DFT results

Calculations on Al4Ca2S7Se (space group Pm, #6) with DFT-PBEsol yield a mean electronic relative permittivity of 5.349 and a long-wavelength refractive index (mean over directions) of 2.313.
With DFT-r2SCAN, we obtain for MgSe3Sr2 (space group Immm, #71) a mean electronic relative permittivity of 5.137 and a long-wavelength refractive index (mean over directions) of 2.267.
Calculations on Be2C3 (space group Pnnm, #58) (+3.6% strain along [010], no Poisson relaxation) with AK13 yield a mean electronic relative permittivity of 6.692 and a long-wavelength refractive index (mean over directions) of 2.587.
With DFT (LDA), we obtain for O3PdRa (space group P63mc, #186) a mean electronic relative permittivity of 5.628 and a long-wavelength refractive index (mean over directions) of 2.372.
Calculations on NbO10P2Ta (space group Amm2, #38) with N12 yield a mean electronic relative permittivity of 3.641 and a long-wavelength refractive index (mean over directions) of 1.908.
Calculations on Br3ClH3I2Li2Na (space group P1, #1) with DFT-r2SCAN yield a mean electronic relative permittivity of 2.708 and a long-wavelength refractive index (mean over directions) of 1.645.
With DFT-r2SCAN, we obtain for Br2Fr3H (space group P-3m1, #164) a mean electronic relative permittivity of 2.684, a long-wavelength refractive index (mean over directions) of 1.638 and a birefringence (extraordinary less ordinary index) of 0.008.
Calculations on magnesium gallium selenide (MgGa2Se4) (space group P-42m, #111) with DFT-PBEsol (remark: doubtful) yield a mean electronic relative permittivity of 6.976, a mean lattice thermal conductivity at 300 K of 8.117 W/(m K), a lattice thermal conductivity across the c axis at 300 K of 9.909 W/(m K), a lattice thermal conductivity along the c axis at 300 K of 4.532 W/(m K), a mean lattice thermal conductivity at 300 K with a single isotope of each element of 8.386 W/(m K) and a long-wavelength refractive index (mean over directions) of 2.641.
With SOGGA, we obtain for Cs2I4Se (space group I4/mmm, #139) ((001) biaxial strain, ε = -1.2%) a mean electronic relative permittivity of 3.871 and a long-wavelength refractive index (mean over directions) of 1.967.
In experiments on ZrSiO4 (phase not stated), the electronic permittivity is 3.8 (refractive index squared). In experiments on ZrSiO4 (zircon, I41/amd), the refractive index is 1.92 (at 589 nm, 293 K) and the size of the birefringence is 0.059 (high-type zircon). With DFT (LDA), we obtain for scheelite-type zirconium(IV) silicate a mean electronic relative permittivity of 4.577, a long-wavelength refractive index (mean over directions) of 2.139 and a birefringence (extraordinary less ordinary index) of -0.014.
Calculations on Br4CaCl2Li2Mg (space group P1, #1) with DFT-r2SCAN yield a mean electronic relative permittivity of 3.040 and a long-wavelength refractive index (mean over directions) of 1.744.
With DFT-r2SCAN, we obtain for CaMgO4Sr2 (space group Cmmm, #65) a mean electronic relative permittivity of 3.531 and a long-wavelength refractive index (mean over directions) of 1.879.
As measured, AlO3Y (orthorhombic distorted perovskite (Pbnm), Pnma) has an electronic permittivity of 3.625 (single crystal, along b, 300 K, spectroscopic ellipsometry). As measured, AlO3Y (perovskite) has a refractive index of 1.94 (emission peak 347 nm). With N12, we obtain for AlO3Y (space group P21/m, #11) a mean electronic relative permittivity of 3.482 and a long-wavelength refractive index (mean over directions) of 1.866.
Calculations on MgCdSe2 (space group P-4m2) (+1.5% biaxial strain in the (100) plane) with DFT-PBEsol (remark: doubtful) yield a mean electronic relative permittivity of 6.037 and a long-wavelength refractive index (mean over directions) of 2.457.
Calculations on Ag3SSe3V (space group R3m, #160) with DFT-PBEsol (remark: doubtful) yield a mean electronic relative permittivity of 6.928 and a long-wavelength refractive index (mean over directions) of 2.632.
When AgBr (Fm-3m) is measured, the electronic permittivity is 4.6 (from n squared) and the refractive index is 2.25 (bromyrite, at 589 nm, cubic). With DFT-r2SCAN, we obtain for rock-salt silver monobromide a mean electronic relative permittivity of 5.226, a long-wavelength refractive index (mean over directions) of 2.286 and a birefringence (extraordinary less ordinary index) of 0.000.